DFT results

When Fe3NiP2 (space group P-62m, no. 189) (double counting: fixed, bands: r2scan, kelvin: 300) is calculated with r²SCAN+DMFT at 300 K with a fixed double counting, the magnetic-ion contribution to the states at the poorer edge of the DMFT gap (0 if there is no gap or a wide band sets it) is 0.00 %.
We ran r²SCAN on YMg4Pt (space group Pmma, no. 51) and found that its second-order elastic constant C11 is 76.6 GPa, its second-order elastic constant C12 is 50.1 GPa, its second-order elastic constant C13 is 37.9 GPa, its second-order elastic constant C22 is 76.0 GPa, its second-order elastic constant C23 is 40.7 GPa and its second-order elastic constant C33 is 103 GPa.
We ran r²SCAN+rVV10 on C22H40N6NiO2 (space group P-1) and found that its formation energy is -0.21 eV/atom.
We ran HSE on InAl5NSb5 (space group P3m1, no. 156) (remark: doubtful: it includes the strain energy of another functional's geometry) and found that its formation energy is -0.09 eV/atom.
When erbium monosilicide in contact with silicon(110), with Ba segregated at the interface is calculated with r²SCAN with HSE06 band edges (remark: this method failed its lab check; 4f levels left out), the Schottky barrier height for electrons is 0.51 eV and the Schottky barrier height for holes is 0.61 eV.
We ran r²SCAN on Al4TiO8 (space group C2/m, no. 12) and found that its rms displacement of Al along the a axis at 298 K is 0.059 Å, its root-mean-square displacement of aluminum atoms along b at 298 K is 0.056 Å, its root-mean-square displacement of aluminum along the c axis at 298 K is 0.060 Å, its rms displacement of Ti along the a axis at 298 K is 0.079 Å, its root-mean-square displacement of titanium atoms along b at 298 K is 0.062 Å and its root-mean-square displacement of titanium along the c axis at 298 K is 0.066 Å.
When La3Ni2S6 (space group I4/mmm, no. 139) (+1.2% biaxial strain parallel to (001)) is calculated with PET-OMat-S (machine-learned potential), the total energy per atom referenced to zero strain is 2.998 meV per atom and the average in-plane stress (σxx + σyy)/2 (tensile > 0) is 1.804 GPa.
We ran r²SCAN+rVV10 on amorphous Ge38As31Se31 (remark: a learned potential made the glass; this method failed its lab check; its conductivities tend to be low) and found that its κ at 300 K in the Allen-Feldman model is 0.206 W m⁻¹ K⁻¹ and its 300 K thermal diffusivity is 0.137 mm²/s.
We ran r²SCAN+D4 on X2-yttrium orthosilicate (space group C2/c, no. 15) and found that its static dielectric constant is 11.0. When it is measured, the static permittivity is 9.8 (least principal value, infrared generalized ellipsometry).
We ran r²SCAN on V2GaC (space group R-3m, no. 166) and found that its second-order elastic constant C11 is 326 GPa, its second-order elastic constant C12 is 74.5 GPa, its second-order elastic constant C13 is 95.6 GPa, its second-order elastic constant C33 is 317 GPa, its second-order elastic constant C44 is 71.9 GPa and its second-order elastic constant C14 is 10.5 GPa.
We ran r²SCAN on HfPd4Pt3 (space group Immm, no. 71) and found that its CIELAB lightness L* is 85, its colour parameter a* is -4, its CIE b* is 6 and its chroma (C*ab) is 7.
When La4RuRh (space group C2/c, no. 15) is calculated with r²SCAN, the avg. Bader charge (La) is 0.92 e, the avg. Bader charge (Ru) is -1.86 e and the avg. Bader charge (Rh) is -1.84 e.
We ran DD-RSH-CAM on F vacancy in Ba2ScO3F (space group I4mm) and found that its transition level ε(+/0) measured from the VBM is 4.10 eV, its donor ionization energy (+/0) is 2.41 eV, its acceptor ionization energy (0/-) is 5.43 eV and its transition level ε(0/-) measured down from the CBM is 1.07 eV.
When C26H22N2O10S2 (space group P-1) is calculated with r²SCAN+rVV10, the dE_g/dP is -16.9 meV/GPa, the calculated band-gap deformation potential dE_g/d ln V is 0.27 eV, the calculated slope of the minimum direct gap vs. ln(V/V0) is 0.09 eV and the bulk modulus (K) is 15.8 GPa.
We ran r²SCAN on a (010) slab of Ba4Sn2O (space group P21/m, no. 11) (half a plane of Ba termination above Ba2Sn2O and 2 Ba) and found that its Ba surface-atom displacement along the outward normal, referenced to the slab center is -0.28 Å.
We ran r²SCAN+rVV10 on MnTa2S6 (space group C2/m, no. 12) and found that its energy of exfoliation is 21.1 meV Å⁻², its exfoliation energy is 69 meV per atom and its monolayer E_vac − E_VBM is 5.85 eV.
We ran r²SCAN on Si substituting for Ga in YPt4GaAl2 (space group R-3m) (1 in 4) and found that its density of states within about 0.4 eV of the Fermi energy is 0.228 states/eV per atom.
When ZrGaAl2 (space group I4/mmm, no. 139) is calculated with r²SCAN, the bulk modulus is 111 GPa.
We ran PET-MAD-S 1.6 (machine-learned potential) on CsRbKAt3 (space group C2/m) and found that its volume is 56.8 Å³/atom.
We ran r²SCAN+rVV10 shifted to the HSE06 gap on C8H7EuO9S (space group P-1) and found that its RI (long-wavelength limit) is 1.71, its ε∞ is 2.92, its refractive index at a wavelength of 589 nm is 1.77, its long-wavelength birefringence is 0.224, its birefringence value (Δn) at λ = 589 nm is 0.288 and its direct absorption edge (α = 1 μm⁻¹) is 2.68 eV.
When free carriers (electrons) in Sr4Bi2S (space group Cmce, no. 64) is calculated with r²SCAN + spin-orbit coupling (remark: The undoped crystal's own electrons and holes change the coefficient by 10 μV/K or more up to 10¹⁸ per cm³ at 900 K, and the second set's often at heavier doping and lower temperature too. Those values hang on the gap, and on giving electrons and holes the same relaxation time. r2SCAN usually makes a gap too narrow. HSE06 gives these bands a gap of 0.62 eV), the S at carrier concentration 1e+18 cm⁻³ and T = 300 K is -232 μV/K, the S at carrier concentration 1e+19 cm⁻³ and T = 300 K is -86 μV/K and the S at carrier concentration 1e+20 cm⁻³ and T = 300 K is -46 μV/K.
We ran HSE on Fr2NbOF5 (space group I4mm, no. 107) and found that its calculated electronic band gap is 6.30 eV.
When ZnPSeS2 (space group C2/m) (at 300 K) is calculated with r²SCAN+rVV10, the lattice thermal conductivity (κl) along [100] is 1.2 W m⁻¹ K⁻¹, the lattice contribution to the b-axis thermal conductivity is 1.5 W m⁻¹ K⁻¹ and the lattice thermal conductivity along the c axis is 0.97 W m⁻¹ K⁻¹.
When CsRhTe2 (space group R-3m) is calculated with r²SCAN + spin-orbit coupling, the SOC-corrected r2SCAN band gap is 0.62 eV.
We ran r²SCAN on a substitutional sulfur impurity at the arsenic site complexed with a substitutional tin impurity at the indium site in CuAu-I ordered In0.5Ga0.5As (ordered mixed crystal) and found that its minimum computed energy of the pair at 4.8 Å relative to the pair at its shortest separation (total charge +2) is -0.35 eV and its minimum computed energy of the pair at 4.91 Å relative to the pair at its shortest separation (total charge +2) is -0.36 eV.
When a substitutional zinc impurity at the bismuth site (6-fold site) in bismuth niobate (space group P-1, no. 2) (1 of 4 replaced) is calculated with B3PW91, the calculated largest energy gap near the Fermi level is 2.796 eV and the calculated gap between the highest occupied and lowest unoccupied levels is 0.000 eV. As measured, BiNbO4 (P-1) has an optical gap of 3.36 eV (at an unstated temperature, by diffuse reflectance, on a polycrystal).
We ran r²SCAN on orthorhombic ruthenium ditelluride and found that its Ru phonon band center is 192 cm⁻¹ and its Te phonon band center is 150 cm⁻¹.
We ran HSE on Pr10Ge6O27 (space group P1, no. 1) (remark: 4f levels left out) and found that its calculated electronic band gap is 5.18 eV.
When MgPt12B4 (space group Im-3) is calculated with r²SCAN, the real part ε1 of the complex permittivity for 633 nm light is -4.8 and the imaginary dielectric function ε2(633 nm) is 27.
When potassium zinc fluoride (110) grown on cubic zirconia(110) is calculated with r²SCAN+rVV10, the interface separation energy is 1.34 J/m², the shortest interatomic distance across the interface is 1.90 Å and the potential step due to the interface dipole is 1.51 eV.
When a (101) slab of CaLa3Hf2Ru2O12 (space group P1, no. 1) is calculated with r²SCAN, the specific surface energy is 1.32 J/m².
We ran r²SCAN on HoErO2Se (space group P21/m) and found that its m*h,b is 0.32 m_0, its hole effective mass at 15° from the c* axis is 3.4 m_0 and its m* of holes at 15° from the a-axis is 6.7 m_0.